DFT results

With DFT-r2SCAN, we obtain for the Fe-Pt-Au compound FePtAu2 [No. 99] a position of the reflectivity dip of 440 nm and a reflectivity at the dip wavelength of 54 %.
Calculations on the cesium thallium indium bromide Cs2Tl3InBr6 [No. 12] with r²SCAN+rVV10 shifted to the HSE06 gap yield a RI at 589 nm (23° from the c axis) of 2.09, a RI at 589 nm (vibration direction 35° from a) of 2.10 and a refractive index along the b axis at 589 nm of 2.10.
Calculations on the 121Sb Mössbauer spectrum of PdRhLaSbAs [No. 129] with DFT-r2SCAN yield a Sb Mössbauer isomer shift with respect to InSb of 1.01 mm/s, an electric quadrupole interaction parameter eQV_zz for antimony of 7.18 mm/s, a V_zz(Sb) of -16.4 ×10²¹ V/m² and an antimony electric field gradient (EFG) asymmetry parameter of 0.00.
Calculations on the 193Ir Mössbauer spectrum of Ir2Ga5 [C2/c] with DFT-r2SCAN yield an iridium isomer shift referenced to metallic iridium of -0.06 mm/s.
Calculations on the cesium mercury bromide CsHgBr3 [No. 152] with r²SCAN+rVV10 yield a Pugh's ratio B/G of 3.58, a longitudinal wave velocity of 2.00 km/s, a shear sound velocity of 0.90 km/s, a v_m of 1.02 km/s, a Debye temperature θ_D of 92 K and a κ_L,min of 0.19 W m-1 K-1.
Calculations on Hf2PTe2 [No. 12] with HISS yield a density of states within about 0.4 eV of the Fermi energy of 0.241 states/eV per atom.
With r²SCAN+U, we obtain for the (001) surface plane of tantalum vanadium oxide TaVO4 [No. 14] (top layer 2 O, then TaV, from the bulk band edges) a surface ionization potential (IP) of 5.48 eV.
Calculations on the manganese palladium sulfide Mn4PdS8 [No. 12] with DFT-r2SCAN yield a Drude plasma energy ħΩ_p of 1.61 eV, a v_F,rms of 2.37 ×10⁵ m/s, a λ × ρ_0 of 49.6 ×10⁻¹⁶ Ω m², a min. plasma freq. of 1.06 eV, an ω_p,max of 1.92 eV and a product of resistivity and electron mean free path along the most favourable axis of 38.3 ×10⁻¹⁶ Ω m².
With BEEF-vdW, we obtain for ZnGaPO [Pmc21] (remark: doubtful: it includes the strain energy of another functional's geometry) an E_form of -0.77 eV/atom.
Calculations on tetragonal LaCuOS(001) covered by bcc Cs(100) with r²SCAN+rVV10 (remark: this method failed a lab check: work of separation) yield a work of separation of 0.845 J/m2.
With DFT-r2SCAN, we obtain for the La-Rh-Ir-Al compound La2RhIrAl4 [No. 38] an ε_2^inter(3 eV) of 13 and an ε_2^inter(5 eV) of 7.0.
Calculations on ordered CaSe0.2S0.8 [No. 12] (calculated at 600 K) with DFT-r2SCAN yield a κ_L of 4.7 W m-1 K-1, an isotopically pure lattice thermal conductivity of 4.8 W m-1 K-1, a κ_L at 100 nm grain size of 3.5 W m-1 K-1, a thermal diffusivity α (lattice only) of 2.7 mm²/s, a C_V/V of 1.72 MJ/(m³ K) and a heat-capacity-weighted anharmonic phonon linewidth as a percentage of frequency of 2.1.
With DFT-r2SCAN, we obtain for H at an interstitial site (H(i)) in titanium tungsten boride TiW2B4 [No. 131] (remark: in a cell of 56 atoms) a single-atom hydrogen binding energy in the host of -1.75 eV and a volume occupied by a single inserted H atom of 2.6 Å^3.
Calculations on amorphous Ca0.7La0.3O1.15 on GaN with r²SCAN with hybrid band edges (remark: a learned potential made the glass; this method failed a lab check: barrier for electrons) yield a CBO (Ca0.7La0.3O1.15 − GaN) of 1.072 eV.
With DFT-r2SCAN, we obtain for the Co-Rh-Ir compound CoRhIr2 [No. 8] a V_zz(Co) of -2.79 ×10²¹ V/m², an absolute value of eQV_zz/h at the cobalt nucleus of 28.4 MHz, a maximum cobalt nuclear quadrupole resonance (NQR) frequency of 6.07 MHz and a V_zz(Rh) of 1.12 ×10²¹ V/m².
Calculations on the La-Au-Ga-Al compound La2Au4GaAl3 [No. 115] with DFT-r2SCAN yield an absorption cross section per particle volume (C_abs/V) for a small sphere immersed in water, 400 to 700 nm of 23 μm²/μm³ and an absorption cross section per particle volume (C_abs/V) for a small sphere immersed in water, 700 to 1350 nm of 5.8 μm²/μm³.
Calculations on B4C [No. 8] with DFT-r2SCAN yield a temperature derivative of the valence band maximum energy at room temperature without thermal expansion of 0.10 meV/K, a zero-point shift ΔE_VBM without lattice expansion of 101 meV and a VB edge energy shift ΔE_v at room temperature excluding lattice expansion of 112 meV.
With DFT-PBEsol, we obtain for Bi-IV (uniaxial [001] strain of +4.5%, laterally clamped) (remark: doubtful) a density of states within about 0.2 eV of the Fermi energy of 0.602 states/eV per atom and an E_strained − E_unstrained of 15.28 meV atom⁻¹.
With DFT-r2SCAN, we obtain for the (014) surface plane of barium cadmium oxide BaCdO2 [No. 62] a specific surface energy of 0.88 J/m2.
With DFT-r2SCAN, we obtain for the sodium tin fluoride Na2SnF6 [No. 136] (calculated at 300 K) a κ_L of 2.0 W m-1 K-1, an isotopically pure lattice thermal conductivity of 2.0 W m-1 K-1, a κ_L at 100 nm grain size of 1.7 W m-1 K-1, a thermal diffusivity α (lattice only) of 0.82 mm²/s, a C_V/V of 2.48 MJ/(m³ K) and a heat-capacity-weighted anharmonic phonon linewidth as a percentage of frequency of 5.7.
Calculations on the potassium silver phosphide K3Ag3P2 [No. 166] (fixed K3Ag3As2 cell) with DD-r²SCANH+SOC yield a theoretical energy gap of 2.18 eV.
With DFT-r2SCAN, we obtain for LaCN2F [No. 63] (calculated at 300 K) a median mean free path Λ of thermal energy carriers of 13 nm, a median v_g (heat carriers) of 2.8 km/s and a κ-weighted median phonon relaxation time of 4.4 ps.
With DFT-r2SCAN, we obtain for the (001) surface plane of gadolinium scandium germanide GdScGe [No. 139] (slab thickness = 15.5 Å) (remark: doubtful: it includes the strain energy of another functional's geometry) a specific surface energy of 0.91 J/m2.
With r²SCAN+U, we obtain for the lithium iron chromium oxide LiFeCr4O8 [No. 216] (calculated at 300 K) a κ_L of 42 W m-1 K-1, an isotopically pure lattice thermal conductivity of 42 W m-1 K-1, a κ_L at 100 nm grain size of 16 W m-1 K-1, a thermal diffusivity α (lattice only) of 14 mm²/s, a C_V/V of 2.91 MJ/(m³ K) and a heat-capacity-weighted anharmonic phonon linewidth as a percentage of frequency of 0.39.
With DFT-r2SCAN, we obtain for the (001) surface plane of protactinium carbide PaC2 [No. 139] (top layer C, then Pa) a direction-averaged surface stress (tensile positive) of 3.1 N/m.
With DFT-r2SCAN, we obtain for the Mg-Ga-Sn compound Mg4GaSn4 [No. 139] an absorption cross section per particle volume (C_abs/V) for a small sphere immersed in water, 400 to 700 nm of 5.7 μm²/μm³ and an absorption cross section per particle volume (C_abs/V) for a small sphere immersed in water, 700 to 1350 nm of 1.8 μm²/μm³.
Calculations on the barium yttrium indium telluride Ba2YInTe5 [No. 36] with SCAN yield a theoretical minimum direct energy gap of 0.97 eV. Experimentally, it has a band gap of 1.36 eV (powder, diffuse reflectance).
Calculations on the strontium manganese ruthenium arsenide SrMnRuAs2 [No. 119] with r²SCAN + SOC yield an As orbital moment for magnetization along the b axis of 0.002 μ_B.
Calculations on the copper antimonide Cu2Sb [No. 194] with DFT-HSE06 (remark: doubtful: it includes the strain energy of another functional's geometry) yield an E_form of 0.13 eV/atom. Experimentally, Cu2Sb (P4/nmm) has a formation enthalpy of -2.74 kcal/mol (298 K).
Calculations on the (100) surface plane of Ti-Ta-Nb compound TiTa2Nb2 [No. 12] (slab thickness = 6.7 Å) with SG4 yield an electron work function of 3.83 eV.
With DFT-PBEsol, we obtain for the cesium lutetium gallium fluoride CsLuGaF7 [No. 38] a lowest q = 0 optical phonon frequency ν_opt (minus sign if imaginary) of -27.50 cm-1, a mean electronic dielectric constant ε_∞ of 2.514 and a long-wavelength index of refraction (isotropic average) of 1.585.
With r²SCAN + SOC, we obtain for Ti4ScBiBa4O15 [No. 65] a hole-band spin splitting of 0.00 meV, a valence-band spin-splitting coefficient α of 0.00 eV Å, an energy separation of the spin-split conduction bands of 0.00 meV and a spin-splitting coefficient α for conduction electrons of 0.00 eV Å.